Simulation summary

[r2SCAN+rVV10] MoWSTe₃ (space group Cm), vanadium on the W site, site fraction 1/4: unit cell dimension a = 6.891 Å, unit-cell parameter b = 27.89 Å, c-axis lattice parameter = 3.445 Å, average bond length at the dopant site (6 nearest neighbors) = 2.650 Å, per-atom volume change ΔV/V_0 = 0.129 %
[r2SCAN meta-GGA] VMoPd4 (space group Pmmm): K_0 = 208 GPa
[r2SCAN+rVV10] BiRhBa (space group C2/m): K_0 = 43 GPa
[r2SCAN+rVV10] YTmRb₂Se₄ (space group P2/m) (remark: 4f levels left out): convex hull distance ΔE_hull = 1 meV per atom, ρ_calc = 5.21 g/cm³
[r2SCAN meta-GGA] BaAu2SnSe4 (space group Pban): net magnetization = 0.0 μB per atom
[r2SCAN meta-GGA] BaMg6Ag2 (space group P4/mmm): electric field gradient V_zz at Ba = 3.24 ×10²¹ V/m², Ba quadrupolar asymmetry parameter η_Q = 0.00, magnitude of C_Q(Ba) = 18.5 MHz, max. NQR freq. (Ba) = 9.24 MHz, electric field gradient V_zz at Ag = -5.11 ×10²¹ V/m², Ag quadrupolar asymmetry parameter η_Q = 0.00
[r2SCAN+rVV10] BiLa₃N (space group P-1): 6p orbital population per Bi atom (occupied states) = 3.6, band center ε_6p − E_F of occupied Bi states = -2.44 eV, 2p orbital population per N atom (occupied states) = 3.8, band center ε_2p − E_F of occupied N states = -3.35 eV
[r2SCAN with HSE06 band edges] CaMg3GeN4 (space group Cm), Ca vacancy, in equilibrium with the phases into which the crystal would decompose: energy of formation for net charge +2 with the electron chemical potential at the VBM = 3.81 eV, energy of formation for net charge -1 with the electron chemical potential at the VBM = 4.67 eV, energy of formation for net charge -2 with the electron chemical potential at the VBM = 5.93 eV
[PBE0] low quartz (silicon dioxide), N-Al pair (N_O–Al_Si) (remark: the host may rearrange around Al_Si–N_O(+2)): ε(2+/+) − E_v = 1.04 eV
[rSCAN] WMoB₂O₈ (space group P-4), superlattice with a 1 + 1 repeat: net magnetization = 0.2 μB per atom
[r2SCAN meta-GGA] InV₄GeN₂ (space group P-6m2): (ρλ)_max (worst transport axis) = 63.1 ×10⁻¹⁶ Ω m², transport spin polarization = -5 %
[r2SCAN meta-GGA] Mn₂Y₃Ge₇ (space group Cmmm): maximum sphere-projected spin moment = 2.51 μB
[DFT (PBEsol)] perovskite yttrium orthoscandate, ε_[100] = +1%, uniaxial: strong-absorption onset (α = 10 μm⁻¹) = 4.824 eV, reflectance at 589 nm = 15.19 %, refractive index at a wavelength of 589 nm = 2.277, extinction coefficient at 589 nm = 0.000, refractive index at a wavelength of 193 nm = 2.567, extinction coefficient at 193 nm = 1.220
[r2SCAN meta-GGA] GaZr₄C₂P (space group P-6m2): average interband contribution to Im(ε) in the 800–2500 nm range = 19
[r2SCAN meta-GGA] Pt₁₂Pd₃Mo (space group P4/mmm): Mo quadrupolar asymmetry parameter η_Q = 0.00
[OFR2] TiZr₂In (space group P4/mmm): DOS within ~0.2 eV of E_F = 0.952 states/eV per atom, average band velocity magnitude at E_F = 2.853 10⁵ m/s
[r2SCAN meta-GGA] SnCa₄S₅ (space group I4/mmm): convex hull distance ΔE_hull = 28 meV per atom, cohesive energy (E_coh) = 4.68 eV/atom, ρ_calc = 3.11 g/cm³, SOC-corrected formation energy = -2.036 eV/atom
[PBEsol+SOC] Ru₃Si (space group Fm-3m): DOS within ~0.2 eV of E_F = 1.355 states/eV per atom, highest spin moment of any atom = 0.908 μB, largest single-atom μ_orb (magnitude) = 0.037 μB
[r2SCAN+U shifted to the HSE06 gap] MnBaB₂O₅ (space group P2₁/c): threshold energy for direct absorption of 1 per micrometer = 5.24 eV, calculated optical absorption onset relative to E_g = 0.97 eV, threshold energy for direct absorption of 10 per micrometer = 6.65 eV, direct optical absorption coefficient α at λ = 589 nm = 0.00 per μm, ideal solar cell efficiency for a 0.5 μm thick absorber with direct absorption only = 0.0 %
[r2SCAN+rVV10 and r2SCAN] KAsSe₂ (space group Cc) (remark: signs depend on the cell's orientation): piezoelectric coefficient d31 = -2.2 pC/N, piezoelectric coefficient d32 = 8.2 pC/N, piezoelectric coefficient d33 = 4.0 pC/N, piezoelectric coefficient d35 = -12.1 pC/N
[r2SCAN+rVV10] Ag2SnAsTe4 (space group P2/m): L* = 85, colour parameter a* = 2, CIE b* = 0.00, C* value in CIELAB color space = 2
[PET-OMAD-S (machine-learned potential)] BaAlBO3F2 (space group P63/m), at 4 GPa: cell volume per atom = 11 Å³ per atom [experiment: BaAlBO3F2 (P63/m) at ambient pressure: volume = 12.12 Å³/atom (diffraction)]
[r2SCAN meta-GGA] ScBi₃O₇ (space group C222₁): wavelength at the reflectance minimum = 460 nm, R at the reflectance dip = 15 %
[r2SCAN meta-GGA] FePrO₄ (space group C2/c): ρ_calc = 5.94 g/cm³